First-principles data

Within r2SCAN+U, Li3Fe3CrO8 (C2/m) is found to have an atomic volume of 9.7 Å³/atom.
Within MACE-MPA-0 (machine-learned potential), pre-perovskite PbTiO3 is found to have an atomic volume of 15.4 Å³/atom. Experimentally, it has a volume of 14.65 Å³/atom (293 K, diffraction).
Within r2SCAN+rVV10, WNb3S7Te (Pm) is found to have an atomic volume of 20.3 Å³/atom.
Within r2SCAN, KPr(CO3)2 (C2/c) is found to have an atomic volume of 14.1 Å³/atom.
Within r2SCAN+rVV10, barium iodide (BaI3) (P-1) is found to have an atomic volume of 46.9 Å³/atom.
Within r2SCAN, chromium tungsten nitride (CrWN2) (Pmm2) is found to have an atomic volume of 9.2 Å³/atom.
Within PBEsol, Ga2Al4N5As (Cm) is found to have an atomic volume of 12.2 Å³/atom.
YAuAgGa (Imm2) was studied in PBEsol, where its atomic volume equals 19.0 Å³/atom.
thallium copper iron fluoride (TlCuFeF6) (C2) was studied in r2SCAN+U, where its atomic volume equals 16.4 Å³/atom.
Within revPBE, olivine Co2SiO4 is found to have an atomic volume of 11.0 Å³/atom. Experiment gives Co2SiO4 (Pnma) a volume of 10.56 Å³/atom (diffraction).
Within PBEsol, Ca2SnSe4 (Cmmm) is found to have an atomic volume of 28.0 Å³/atom.
Within r2SCAN, zinc beryllium sulfide (Zn3BeS4) (I-42m) is found to have an atomic volume of 18.1 Å³/atom.